First-principles data

r²SCAN predicts that CsCl-type HfOs has an average Bader charge of Hf of 1.71 e and an average Bader charge of Os of -1.71 e.
r2SCAN+rVV10 gives P42/mnm Ti2N(110) on Fm-3m ZrO2(111) a shortest nearest-neighbor distance across the interface of 1.90 Å and an interface dipole (ID) of -0.47 eV.
r2SCAN+U predicts that BaSrLaWO6 (P222) has an average QTAIM atomic volume of Ba of 23.5 Å³, an average QTAIM atomic volume of Sr of 17.6 Å³, an average QTAIM atomic volume of La of 17.8 Å³, an average QTAIM atomic volume of W of 9.7 Å³ and an average QTAIM atomic volume of O of 14.6 Å³.
r2SCAN+rVV10 with HSE06 band edges predicts that a C-type Tm2O3 (110)/cubic ZrOS (110) heterostructure (remark: 4f levels left out) has an E_v(film) - E_v(substrate) of -1.25 eV and an E_c(film) - E_c(substrate) of 0.912 eV.
r²SCAN predicts that Cd1 O1 (P3m1, #156) has an in-plane (ab) electron effective mass of 0.058 m₀ and an effective electron mass in the c direction of 0.079 m₀. In experiments on Cd1 O1 (Fm-3m), the electron mass is 0.2 m_e (300 K) and the electron mass is 0.14 m_e.
r2SCAN+rVV10 with HSE06 band edges gives monolayer Ca(OH)2 stacked on monolayer arsenene an E_c(top layer) - E_c(bottom layer) of 2.49 eV.
r²SCAN gives Fe1 Pd1 Ta2 (P4/mmm, #123) an electric field gradient V_zz at Pd of -2.49 ×10²¹ V/m², a η of the EFG at Pd of 0.00, a Pd quadrupolar coupling magnitude of 39.8 MHz and a highest-frequency Pd NQR line of 11.9 MHz.
r2SCAN+rVV10 gives amorphous Y41Si22Lu21Hf16 oxide (remark: a learned potential made the glass) a density of 6.132 g cm⁻³, a modulus of elasticity of 108 GPa, a mean cation coordination number of 5.77, an average distance between bonded atoms of 2.151 Å and an E_form of -3.62 eV per atom.
PET-MAD-S 1.6 (machine-learned potential) gives Cd1 Ga4 P4 Se1 (R3m, #160) a lowest zone-centre optic mode frequency (negative when imaginary) of 36.38 cm^-1.
r2SCAN+D4 predicts that Br2 Cs2 H4 K3 Na1 (Amm2, #38) has an ε(0) of 5.2.
r²SCAN gives Li3 Lu1 N2 (Ia-3, #206) a density of 5.52 g cm⁻³, an energy above the lowest-energy combination of other phases of -17 meV per atom and an E_coh of 4.11 eV per atom.
r²SCAN gives VMnIr6 (P4/mmm) a formation enthalpy of -0.39 eV per atom.
r²SCAN gives O3 Rb3 Se1 V1 (P21/m, #11) an electron effective mass m_e* along the b direction of 4.2 m₀, an electron effective mass at 18° from [10−1] of 5.3 m₀ and an effective electron mass m*_e (∥ [101]) of 8.2 m₀.
r2SCAN+rVV10 gives Rb3Ge2Br7 (P21/c) a formation enthalpy of -1.33 eV per atom.
r2SCAN with HSE06's shift predicts that amorphous Ge25Sb16Se59 (remark: a learned potential made the glass; this method failed a lab check: Tauc gap, between like materials) has a calculated E_g (Tauc) of 1.347 eV.
r2SCAN+U gives CeB2O4Cl (P-1) a √⟨u_a²⟩ of O at 298 K of 0.079 Å, an rms displacement of O along the b axis at 298 K of 0.076 Å, an rms displacement of O along c at 298 K of 0.127 Å, a √⟨u_a²⟩ of Cl at 298 K of 0.146 Å, an rms displacement of Cl along the b axis at 298 K of 0.109 Å and an rms displacement of Cl along c at 298 K of 0.099 Å.
r²SCAN predicts that CsCl-type IrAl has a DOS near E_F (about ±0.2 eV) of 0.216 states/eV per atom, a Voigt–Reuss–Hill shear modulus of 110.1 GPa, a Young's modulus (Voigt–Reuss–Hill average) of 288.2 GPa, a C11 of 351.5 GPa, a C12 of 201.9 GPa and a C44 of 142.7 GPa.
GFN1-xTB (tight binding) gives Si2 Sn1 (P3m1, #156) (under biaxial strain of +2.4% in the (0001) plane) an atomic volume of 26.1 Å^3/atom.
r2SCAN+U gives Cu2O(O2) (P2/c) a formation enthalpy of -0.52 eV per atom.
r²SCAN gives Co4 La8 Sr1 (I4/m, #87) (remark: metallic, and in good metals electrons carry most of the heat) a ratio of bulk to shear moduli (K/G) of 3.71, a speed of sound (longitudinal) of 2.61 km s⁻¹, a transverse acoustic velocity of 1.16 km s⁻¹, an average elastic wave velocity v_m of 1.31 km s⁻¹, a Debye temperature T_D of 123 K and a minimal lattice thermal conductivity (k_min) of 0.27 W/(m·K).
r2SCAN+SOC predicts that Ga2 Se4 Te1 (I4/m, #87) has a S_a (undoped, 900 K) of -540 uV/K and a thermoelectric power of the undoped crystal parallel to the c axis at 900 K of -192 uV/K.
rMS-RPBEl predicts that Mo1 Te6 V2 (C2/m, #12) (+0.75% uniaxial deformation along [100]) has a DOS near E_F (about ±0.2 eV) of 0.364 states/eV per atom.
GGA-PBEsol gives Lu4SiGe3O14 (R-3m) a C13 of 136.6 GPa, a C33 of 408.1 GPa, a C44 of 131.1 GPa, a Poisson's ratio (Voigt–Reuss–Hill average) of 0.257, a longitudinal sound velocity v_l (polycrystalline) of 6.830 km s⁻¹ and a transverse acoustic velocity v_T in polycrystalline form of 3.906 km s⁻¹.
r²SCAN gives Li16 N8 Nb2 O1 (R-3, #148) an O quadrupolar coupling magnitude of 0.515 MHz and a highest-frequency O NQR line of 0.155 MHz.
r2SCAN with HSE06 band edges predicts that Mn_Nd in PbFCl-type NdSF has a number of unpaired electrons outside 4f shells in charge state +3 of 3.
r²SCAN predicts that Mn2Rh9Cu (P4/mmm) has a Mn 3d partial density of states at the Fermi level per eV per Mn atom of 0.60, a Rh 4d partial density of states at the Fermi level per eV per Rh atom of 1.30 and a Cu 3d partial density of states at the Fermi level per eV per Cu atom of 0.50.
r²SCAN gives Au2 Ga3 La3 (Cmcm, #63) a density of states at the Fermi energy of 0.74 per eV per atom.
r2SCAN+SOC gives Cu2Cr3AsS8 (R-3m) a magnetocrystalline anisotropy constant of -0.10 MJ/m³, an E_MCA of -0.053 meV per magnetic atom and a spin-only saturation magnetization μ₀M_s of 0.38 T.
r²SCAN predicts that Cr2 S4 Zr1 (C2/m, #12) has a mean on-site force constant Φ_ii of Cr of 144 N/m, a mean on-site force constant Φ_ii of Zr of 143 N/m and a mean on-site force constant Φ_ii of S of 126 N/m.
r2SCAN with HSE06's shift predicts that amorphous Ge27Se22Te51 (remark: a learned potential made the glass) has an optical constant n at 1550 nm of 3.676.
r2SCAN+U gives Br8 Li1 Np1 Sn2 (P2/m, #10) an electric field gradient V_zz at Li of 0.09 ×10²¹ V/m², a η of the EFG at Li of 0.06, a Li quadrupolar coupling magnitude of 0.087 MHz, a highest-frequency Li NQR line of 0.043 MHz, an electric field gradient V_zz at Sn of 4.48 ×10²¹ V/m² and a η of the EFG at Sn of 0.90.
CAM-B3LYP predicts that X2-Y2SiO5 (C2/c) (+0.5% biaxial strain in the (010) plane) has a calculated E_g of 9.66 eV. As measured, unstrained Y2SiO5 (C2/c) has an optical gap of 6.69 eV (8 K).